First-principles data

[PBEsol] Pb [Fm-3m]: unit-cell edge length a = 4.938 Å, mass density = 11.43 g/cm³, mean nearest-neighbour (NN) spacing = 3.491 Å, average bond length from Pb to its 12 closest atoms = 3.491 Å [experimental value: a = 4.94 Å, density = 11340 kg/m³ (sheet)]
[r²SCAN+SOC] BaMgO2 [No. 129], electron carriers: thermopower at 300 K for a doping level of 1e+18 cm⁻³ = -420 μV K⁻¹, thermopower at 300 K for a doping level of 1e+19 cm⁻³ = -228 μV K⁻¹, thermopower at 300 K for a doping level of 1e+20 cm⁻³ = -77 μV K⁻¹
[r²SCAN+U+rVV10] CrF3·2H2O [P21/c]: net magnetization = 0.00 Bohr magnetons per atom
[PBEsol] AgCu2AsSe4 [No. 31]: atomic volume = 22.2 Å³ per atom
[r2SCAN] CaSn2S3 [No. 139]: calculated minimum direct band gap = 0.376 eV
[DD-RSH-CAM] InNbO4 (indium niobate) [No. 12], antisite Nb on the In sublattice (remark: further charges may be stable): trap level E_t − E_v (+/2+) = 4.49 eV, trap depth E_c − E_t (+/2+) = 2.01 eV, trap level E_t − E_v (0/+) = 4.98 eV, donor ionization energy (0/+) = 1.52 eV, acceptor ionization energy (−/0) = 5.44 eV, trap depth E_c − E_t (−/0) = 1.06 eV
[r²SCAN+rVV10 shifted to the HSE06 gap] Cs2MnS2 [Ibam]: direct-transition absorption onset at α = 1 × 10⁴ cm⁻¹ = 3.92 eV, calculated absorption edge offset above E_g = 0.39 eV, direct-transition absorption onset at α = 10 × 10⁴ cm⁻¹ = 3.98 eV, direct absorption coefficient at 589 nm = 0.00 per μm, theoretical maximum power conversion efficiency of a 0.5 μm thick solar cell from direct absorption = 0.1 %
[r2SCAN] W3Mo4Cr [No. 123]: real relative permittivity (n² − k²) at 633 nm = 3.4, optical dielectric constant (imaginary part, 633 nm) = 29
[HSE06+SOC] BiTa3O9 [No. 11], free holes: thermopower at 900 K for a doping level of 1e+18 cm⁻³ = 756 μV K⁻¹, thermopower at 900 K for a doping level of 1e+19 cm⁻³ = 558 μV K⁻¹, thermopower at 900 K for a doping level of 1e+20 cm⁻³ = 360 μV K⁻¹, thermopower at 900 K for a doping level of 1e+21 cm⁻³ = 164 μV K⁻¹
[r2SCAN] Ac2Ru [No. 62]: atomic volume = 36.3 Å³ per atom
[PBEsol] ZnSe (zinc selenide) [No. 160], +0.5% biaxial strain parallel to (0001): atomic volume = 22.6 Å³ per atom [experimental value: unstrained ZnSe (F-43m): volume = 22.55 Å³/atom (diffraction)]
[DD-r²SCANH] Hg2Mo2O7 [No. 2], K at the Hg position (site 2 of 2), substituted fraction x = 1/8 (remark: doubtful): calculated largest energy gap near the Fermi level = 1.818 eV
[r²SCAN+rVV10] film of cubic NaCl(110) on orthorhombic Bi2S3(100): ideal work of separation = 0.33 J/m^2, minimum interfacial distance = 3.05 Å, interfacial dipole = -0.06 eV
[r2SCAN] Mn2Fe2Ni [No. 107]: lowest ω_opt(Γ) (< 0 if imaginary) = 106.2 1/cm
[r2SCAN] MgCN2 (magnesium cyanamide) [No. 166]: clamped-ion permittivity ε_∞ computed with the r2SCAN functional = 3.22
[rVV10] TaFeTe2 [No. 156], 2D sheet, N = 3 layers: energy of cleavage = 0.48 J/m^2